Calculated properties

V₂NbB₆ (space group P6/mmm) by DFT (r2SCAN) => imaginary dielectric function ε_2 (interband only) at 3 eV 12, imaginary dielectric function ε_2 (interband only) at 5 eV 9.6
PdNi (space group R-3m) by DFT (r2SCAN) => abs. cross section per particle volume (small sphere in water, 400–700 nm) 15 μm²/μm³, abs. cross section per particle volume (small sphere in water, 700–1350 nm) 3.3 μm²/μm³
Ba₄PHS₂ (space group Imma) by r2SCAN+rVV10 => nearest-neighbour Ba–P distance 3.13 angstrom, nearest-neighbour Ba–H distance 3.14 angstrom, nearest-neighbour Ba–S distance 3.16 angstrom
Hg₂O₄N (space group P2₁/c) by r2SCAN+rVV10 => nearest-neighbour N–O distance 1.24 angstrom, nearest-neighbour Hg–O distance 2.05 angstrom
Ba2ZrFeO6 (space group Fm-3m) by DFT (r2SCAN) => lowest zone-centre optic mode frequency (negative when imaginary) 125.3 cm^-1
Co3Ni (space group I4/mmm) by DFT (LDA) => density of states N(E) averaged over approximately E_F ± 0.2 eV 1.114 states/eV per atom, electron spin polarization in an energy window around E_F -67.99 %, maximum local spin moment 1.608 μ_B
film of trigonal La₂O₃(0001) on RbLaSe₂(0001) by r2SCAN+rVV10 with HSE06 band edges => valence band lineup (La₂O₃ measured from RbLaSe₂) -3.73 eV, conduction band lineup (La₂O₃ measured from RbLaSe₂) -1.32 eV
CoZrLiGe (space group F-43m) by r2SCAN shifted to the HSE06 gap => direct-transition absorption coefficient α(589 nm) 0.00 per μm, ideal solar cell efficiency η (thickness L = 0.5 μm, direct absorption) 8.9 %
NbAgCs₂S₄ (space group Fddd), free holes by r2SCAN+SOC => peak thermoelectric power factor per relaxation time at 300 K 16 ×10¹⁰ W/(m K² s), peak thermoelectric power factor per relaxation time at 600 K 27 ×10¹⁰ W/(m K² s), peak thermoelectric power factor per relaxation time at 900 K 35 ×10¹⁰ W/(m K² s)
AlNbHf₂ (space group Cmcm), (010) surface plane, 14.8 Å film by HSEsol (remark: doubtful: it includes the strain energy of another functional's geometry) => surface energy 2.38 J/m²
WSn₃Pb₄O₁₃ (space group R3m) by hybrid DFT (HSE06) => computed bandgap energy 2.30 eV
Na2PdC2 (space group P-3m1) by r2SCAN+SOC (remark: The undoped crystal's own electrons and holes change the coefficient by 10 μV/K or more up to 10¹⁹ per cm³ at 900 K, and the second set's often at heavier doping and lower temperature too. Those values hang on the gap, and on giving electrons and holes the same relaxation time. r2SCAN usually makes a gap too narrow. HSE06 gives these bands a gap of 1.49 eV) => intrinsic Seebeck coefficient at 600 K -425 μV/K, intrinsic Seebeck coefficient at 900 K -290 μV/K
beta-B₂O₃ by AFQMC on the volume (with the RPA's size correction) => AFQMC bulk modulus 173 GPa, AFQMC equilibrium volume 7.39 A^3/atom, AFQMC volume correction -0.8 %; vs experiment: bulk modulus 169 GPa (powder, synchrotron X-ray diffraction in a diamond anvil cell); B2O3 (P3121): volume 9.05 Å³/atom (diffraction)
Mg₂TeO₅ (space group C2/c), at 300 K by DFT (r2SCAN) => Λ_median of heat-carrying phonons 46 nm, median group speed of heat-conducting phonon modes 3.7 km/s, median phonon scattering time for heat-carrying modes 9.9 ps
CuAu₃ (space group I4/mmm) by DFT (PBEsol) => volume per atom 15.7 A^3/atom; vs experiment: CuAu3 (Pm-3m): volume 15.76 Å³/atom (diffraction)
Sr₃RbBr₇ (space group C2/m) by r2SCAN+rVV10 => nearest-neighbour Sr–Br distance 2.97 angstrom, nearest-neighbour Rb–Br distance 3.35 angstrom
CrY₃O₆ (space group R-3) by r2SCAN+U => average net Bader charge per Y atom 2.21 e, average net Bader charge per Cr atom 1.86 e, average net Bader charge per O atom -1.41 e
HfCs₂Se₃ (space group Cmcm) by TASK (remark: doubtful) => harmonic mean of the directional hole effective masses 0.609 m_0
ScBiS₃ (space group P2₁/m), Fe dopant on a Sc site by r2SCAN+rVV10 with HSE06 band edges => ZPL position for hole capture by a center of charge -1 0.91 eV, relaxation energy for hole capture in charge state -1 0.28 eV, mean phonon energy of the q → q + 1 hole-capture transition with q = -1 30 meV, lower limit of the Huang-Rhys parameter for hole capture at q = -1 9.3, crossing-point barrier for nonradiative multiphonon hole capture by the center in charge state -1 0.35 eV, vertical emission energy for radiative hole capture by the -1 state 0.63 eV
Cd₁₃Tl₂Te₁₆ (space group P-4m2) by r2SCAN+rVV10 => heat of formation -0.45 eV/atom
K4CdV5O15Cl (space group P4) by DFT (r2SCAN) => shear modulus G 19.6 GPa, elastic modulus 50.3 GPa, Poisson's ratio ν 0.28, ρ 3.01 g/cc, bulk modulus of elasticity 32.5 GPa, elastic anisotropy index Aᵁ 1.3
KPO₂NH (space group R-3), P 2p core electrons, reference: CoP, in space group 62 by DFT (r2SCAN) => binding energy relative to the valence band maximum 130.72 eV, XPS chemical shift 1.22 eV, initial-state shift -1.59 eV, final-state contribution to the CLS 2.81 eV
MnTlCs₂Cl₆ (space group Fm-3m) by r2SCAN+U+rVV10 => volume per atom 29.5 A^3/atom
Ga₆Ca₅O₁₄ (space group Cmc2₁) by DFT (r2SCAN) (remark: signs depend on the cell's orientation) => electro-optic coefficient r42 0.56 pm/V, electro-optic coefficient r13 0.34 pm/V, electro-optic coefficient r51 0.13 pm/V, electro-optic coefficient r33 -0.10 pm/V, electro-optic coefficient r23 -0.04 pm/V